compound	symmetry	observed	theory	result
IrTa₇	No. 200	-	r2SCAN meta-GGA	modulus of rigidity (G) 97.2 GPa; elastic modulus (E) 255 GPa; transverse contraction ratio 0.31; calculated density 17.2 g/cc; bulk modulus of elasticity 229 GPa; elastic anisotropy index Aᵁ 0.15
ordered Mg₀.₂₅Hg₀.₇₅Se	No. 215	-	r²SCAN+rVV10	modulus of rigidity (G) 13.4 GPa; elastic modulus (E) 37.0 GPa; transverse contraction ratio 0.38; calculated density 6.93 g/cc; bulk modulus of elasticity 52.3 GPa; elastic anisotropy index Aᵁ 1.4
antiperovskite Co₃NZn	-	-	r2SCAN meta-GGA	modulus of rigidity (G) 110 GPa; elastic modulus (E) 282 GPa; transverse contraction ratio 0.28; calculated density 8.27 g/cc; bulk modulus of elasticity 218 GPa; elastic anisotropy index Aᵁ 0.29
AgAu2Sc2InO6	C2/m	-	r2SCAN meta-GGA	modulus of rigidity (G) 40 GPa; elastic modulus (E) 110 GPa
Rh5Si3	Pbam	density 9.47 g/cm³ (Rh5Ge3 type)	r2SCAN meta-GGA	modulus of rigidity (G) 81.5 GPa; elastic modulus (E) 216 GPa; transverse contraction ratio 0.33; calculated density 9.41 g/cc; bulk modulus of elasticity 196 GPa; elastic anisotropy index Aᵁ 0.85
Be₂Ni₃	No. 139	-	r2SCAN meta-GGA	modulus of rigidity (G) 114 GPa; elastic modulus (E) 288 GPa
Al₃Hf₃NiPt₂	No. 189	-	r2SCAN meta-GGA	modulus of rigidity (G) 86.6 GPa; elastic modulus (E) 222 GPa; transverse contraction ratio 0.28; calculated density 11.7 g/cc; bulk modulus of elasticity 170 GPa; elastic anisotropy index Aᵁ 0.47
AuI	P42/ncm	density 8.25 g/cm³ (293 K, pycnometry), bulk modulus 18.1 GPa (295 K, synchrotron powder XRD in a diamond-anvil cell to 3.3 GPa)	r²SCAN+rVV10	modulus of rigidity (G) 7.9 GPa; elastic modulus (E) 20.6 GPa; transverse contraction ratio 0.31; calculated density 8.43 g/cc; bulk modulus of elasticity 17.9 GPa; elastic anisotropy index Aᵁ 0.20
C₂HfTa₂Zn	No. 194	-	r2SCAN meta-GGA	modulus of rigidity (G) 129 GPa; elastic modulus (E) 318 GPa
C₂HfZr₂	No. 15	-	r2SCAN meta-GGA	modulus of rigidity (G) 116.8 GPa; elastic modulus (E) 285 GPa
beta-FeP₄	-	FeP4 (monoclinic, P21/c): density 4.13 g/cm³ (298 K, X-ray density)	r2SCAN meta-GGA	modulus of rigidity (G) 126 GPa; elastic modulus (E) 294 GPa; transverse contraction ratio 0.17; calculated density 4.12 g/cc; bulk modulus of elasticity 146 GPa; elastic anisotropy index Aᵁ 0.34
CsNbCl6	C2/c	-	r²SCAN+rVV10	modulus of rigidity (G) 8.5 GPa; elastic modulus (E) 21.4 GPa; transverse contraction ratio 0.26; calculated density 3.24 g/cc; bulk modulus of elasticity 14.8 GPa; elastic anisotropy index Aᵁ 0.31